First-principles data

When CrZn5 (Cmmm) is calculated with r2SCAN, the crystal density is 7.39 g/cm3, the energy relative to competing phases is 53 meV/atom, the E<sub>coh</sub> is 1.80 eV atom⁻¹ and the total DOS at the Fermi energy is 0.32 per eV per atom.
When zinc-blende Sn<sub>0.5</sub>Ge<sub>0.5</sub> is calculated with r2SCAN, the bulk modulus B is 54 GPa.
We ran HSE06 on NaBaSb (P-62m) and found that its calculated energy band gap is 1.35 eV.
When SrEuAg2Te2F2 (P4mm, #99) is calculated with r2SCAN shifted to the HSE06 gap, the n<sub>o</sub>(589 nm) is 2.54 and the n<sub>c</sub>(589 nm) is 2.53.
We ran r2SCAN on YAg<sub>2</sub> (I4/mmm) and found that its modulus of elasticity in shear is 32.1 GPa, its tensile modulus is 85.1 GPa, its lateral contraction ratio ν is 0.33, its crystal density is 7.94 g/cm3, its modulus of hydrostatic compression is 82.1 GPa and its elastic anisotropy index Aᵁ is 1.1.
When C<sub>6</sub>H<sub>4</sub>O<sub>2</sub>NCl (P-1) is calculated with HSE06, the calculated energy band gap is 4.08 eV.
We ran PBEsol on ordered In<sub>0.125</sub>Ga<sub>0.875</sub>Sb (F-43m) and found that its mean phonon thermal conductivity κ<sub>ph</sub> at a temperature of 300 K is 16.78 W/m-K and its lattice thermal conductivity (κ<sub>xx</sub> + κ<sub>yy</sub> + κ<sub>zz</sub>)/3 at 300 K with one isotope per element is 16.99 W/m-K. Experiment gives In0.125Ga0.875Sb (alloy, F-43m) a thermal conductivity of 0.08 W/(cm K), or 8 W/(m K) (polycrystal, 300 K).
When Na2PbCoO4 (I-4) is calculated with r2SCAN+U, the electron DOS mass m<sub>de</sub> is 0.18 m_e, the effective conduction band density of states (300 K) is 2e+18 cm⁻³, the ΔE from CBM to opposite-spin CBM is 0.13 eV, the m<sub>h</sub> is 3.1 m_e, the density of states effective mass of holes is 5.8 m_e and the effective valence band density of states (300 K) is 3.5e+20 cm⁻³.
When Sr<sub>4</sub>ZrN<sub>4</sub> (P-1) is calculated with r2SCAN + spin-orbit coupling (remark: The undoped crystal's own electrons and holes change the coefficient by 10 μV/K or more up to 10¹⁸ per cm³ at 900 K, and the second set's often at heavier doping and lower temperature too. Those values hang on the gap, and on giving electrons and holes the same relaxation time. r2SCAN usually makes a gap too narrow. HSE06 gives these bands a gap of 1.76 eV), the n<sub>i</sub>(900 K) is 5.6e+16 cm⁻³.
When SrAuF<sub>6</sub> (P-1) (at a temperature of 300 K) is calculated with r2SCAN, the upper cut-off frequency enclosing 50% of the integrated spectral thermal conductivity κ(ω) for 100 nm grains is 63 cm^-1 and the upper cut-off frequency enclosing 90% of the integrated spectral thermal conductivity κ(ω) for 100 nm grains is 376 cm^-1.
When Sc<sub>5</sub>NbZn<sub>4</sub> (P4/mmm) is calculated with r2SCAN, the ρλ along the worst axis is 21.2 ×10⁻¹⁶ Ω m².
When BaAu(SeO<sub>3</sub>)<sub>2</sub> (C2/c) is calculated with r2SCAN, the number of electrons in occupied 2p states per O atom is 4.8 and the mean energy of the filled oxygen 2p states measured from the valence band edge is -3.90 eV.
When the (001) surface of YCoSi2 (Cmcm) (ending in YCoSi2 over YCoSi2) is calculated with r2SCAN, the vertical relaxation of surface yttrium (negative towards the centre of the slab) is -0.10 Å, the vertical relaxation of surface cobalt (negative towards the centre of the slab) is 0.04 Å and the vertical relaxation of surface silicon (negative towards the centre of the slab) is 0.00 Å.
We ran r2SCAN on the Co<sub>8</sub>Au (0 0 1) surface (I4/mmm) (5.3 Å thick layer) and found that its surface formation energy is 2.21 J/m^2.
We ran PET-OMat-S (machine-learned potential) on BeAgAuSiS<sub>4</sub> (I-4) and found that its atomic volume is 19.3 Å³/atom.
When CaCN<sub>2</sub>(01-12) covered by YPt<sub>2</sub>(110) is calculated with r2SCAN+rVV10 with HSE06 band edges (remark: this method failed a lab check: a barrier's change between two metals on one substrate), the barrier height Φ<sub>Bn</sub> is 2.25 eV and the barrier height Φ<sub>Bp</sub> is 2.60 eV.
We ran r2SCAN on K3HCl2 (P-3m1) (+0.75% uniaxial strain along [11-20]) and found that its minimum optical phonon frequency ω<sub>min</sub> at the Γ point (imaginary modes negative) is 67.65 cm^-1, its orientationally averaged electronic relative permittivity ε<sub>r</sub>,∞ is 2.340 and its directionally averaged long-wavelength refractive index is 1.530.
We ran HSE06 on C49H26 (P1) and found that its calculated minimum direct band gap is 2.09 eV and its calculated band gap in the presence of spin-orbit coupling is 2.04 eV.
We ran r2SCAN+rVV10 on Cs<sub>3</sub>SbSe<sub>3</sub> (P2<sub>1</sub>3) and found that its mean energy of the filled selenium 4p states measured from the valence band edge is -1.05 eV.
We ran r2SCAN on Sc<sub>3</sub>SiC (Cmcm) and found that its average volume of scandium atoms by Bader partitioning is 12.1 Å³, its average volume of silicon atoms by Bader partitioning is 32.0 Å³ and its average volume of carbon atoms by Bader partitioning is 18.3 Å³.
We ran r2SCAN shifted to the HSE06 gap + spin-orbit coupling on KAu<sub>3</sub>Te<sub>2</sub> (P-3m1) and found that its n<sub>o</sub>(589 nm) is 3.66 and its n<sub>c</sub>(589 nm) is 3.36.
When Cu2MnAl Heusler alloy (Fm-3m) is calculated with r2SCAN0 (remark: in its own antiferromagnetic order), the net magnetic moment μ is 0.00 Bohr magnetons per atom. Experimentally, it has a saturation moment per atom of 1.02 μB (printed as average moment per Mn atom).
When MgCoIn (Pmmm) is calculated with r2SCAN, the elastic stiffness constant C<sub>11</sub> is 168 GPa, the elastic stiffness constant C<sub>12</sub> is 59.5 GPa, the elastic stiffness constant C<sub>13</sub> is 15.8 GPa, the elastic stiffness constant C<sub>22</sub> is 177 GPa, the elastic stiffness constant C<sub>23</sub> is 25.9 GPa and the elastic stiffness constant C<sub>33</sub> is 123 GPa.
When KAuBr<sub>4</sub> (P2<sub>1</sub>/c) is calculated with r2SCAN+rVV10, the energy above the ground-state hull is 0.0 meV/atom, the E<sub>coh</sub> is 2.61 eV atom⁻¹, the crystal density is 4.92 g/cm3 and the ΔH<sub>f</sub> (incl. SOC) is -0.836 eV atom⁻¹. Experiment gives it a density of 4.84 g/cm³ (pycnometry) and a formation enthalpy of -486.1 kJ/mol (isoperibol solution calorimetry).